r²SCAN run on NH4CsCl2 [I41/amd] finished: distance to the convex hull = 36 meV per atom, atomization energy per atom = 3.20 eV atom⁻¹, mass density = 2.36 g cm⁻³
r²SCAN+SOC run on In4Cs2O7 [P-31m, no. 162] finished: valence-band spin splitting Δ_v = 0.00 meV, VB spin-splitting coefficient α = 0.00 eV Å, CB spin splitting = 0.00 meV, linear spin-splitting coefficient of the conduction band = 0.00 eV Å
r²SCAN+D3(BJ) run on In2AsSb [P1, no. 1], neutral Sb vacancy (site 2 of 2), simulation box of 32 atoms finished: calculated widest band gap in the vicinity of the Fermi level = 0.546 eV, calculated HOMO-LUMO gap = 0.000 eV [measured: InAs0.50Sb0.50 (alloy, zinc blende, F-43m): band gap 0.11 eV (film, 5 K, magneto-infrared transmission)]
r²SCAN with the gap of HSE06, with independent particles run on Al4Mg2Ca3Si4P2 [C2/m, no. 12], gap: HSE06, wavelength: 365, period: 100, width: 30, height: 150 finished: index of refraction of the film at 365 nm = 4.01, optical constant k of the film at 365 nm = 2.50
r²SCAN run on Fe2TiSi [Fm-3m], (111) surface, no spin (remark: may be polar) finished: surface formation energy = 3.51 J/m^2
r²SCAN run on LiPuOTe [P4/nmm] finished: mean Bader basin volume V_Bader of Li = 3.7 Å^3, mean Bader basin volume V_Bader of Pu = 20.0 Å^3, mean Bader basin volume V_Bader of O = 12.6 Å^3, mean Bader basin volume V_Bader of Te = 45.4 Å^3
r²SCAN run on Ga2AuNi2 [P4/mbm, no. 127] finished: Re(ε) at 633 nm = 1.6, imaginary dielectric function ε_2(633 nm) = 24
r²SCAN and r²SCAN+rVV10 run on Zn4CdTe4Se [Imm2, no. 44] (remark: signs depend on the cell's orientation) finished: Pockels tensor component r51 (electronic part) = 3.57 pm/V, Pockels tensor component r13 (electronic part) = 3.59 pm/V, Pockels tensor component r42 (electronic part) = -3.36 pm/V, Pockels tensor component r23 (electronic part) = -3.40 pm/V, Pockels tensor component r33 (electronic part) = 0.06 pm/V
r²SCAN+U run on molybdenum pentoxide (Mo2O5) [C2/m, no. 12] finished: maximum local moment m_max = 0.39 μB, saturation magnetisation μ_0M_s = 0.00 T, energy change from FM to the most stable non-FM ordering = -134 meV per magnetic atom
r²SCAN+rVV10 run on Bi2OS2 [P4/nmm, no. 129], neutral S vacancy, 2c site (0.25, 0.25, 0.39), under S-rich conditions finished: defect formation energy = 1.97 eV
r²SCAN run on RuCo3 [P-6m2, no. 187] finished: C_abs/V of a small sphere in water (400–700 nm) = 8.1 μm²/μm³, C_abs/V of a small sphere in water (700–1350 nm) = 2.5 μm²/μm³
r²SCAN run on Cu8Ga2Si [C2/m] finished: CIELAB lightness = 83, CIELAB a* (+ red, − green) = 3, CIE b* = 5, colour coordinate C* (CIELAB) = 6
r²SCAN+U run on MnAs3O9 [C2221, no. 20] finished: Mn-site V_zz = -5.87 ×10²¹ V/m², (V_xx − V_yy)/V_zz at the Mn site = 0.21, magnitude of C_Q(Mn) = 46.8 MHz, Mn NQR frequency ν_NQR (highest line) = 13.9 MHz
r²SCAN run on calcium zinc oxysulfide (CaZnOS) [Pca21, no. 29] finished: Ca-site V_zz = -2.37 ×10²¹ V/m², (V_xx − V_yy)/V_zz at the Ca site = 0.80, magnitude of C_Q(Ca) = 2.34 MHz, Ca NQR frequency ν_NQR (highest line) = 0.467 MHz, Zn-site V_zz = 5.59 ×10²¹ V/m², (V_xx − V_yy)/V_zz at the Zn site = 0.29
r²SCAN+U run on MnZnCaF6 [P-31c, no. 163] finished: net spin moment = 0.00 μ_B/atom
r²SCAN+U run on Ti4Ca4O11 [P1, no. 1] finished: volume dependence of the magnetic moment, ∂ln m/∂ln V = 0.35, B = 154 GPa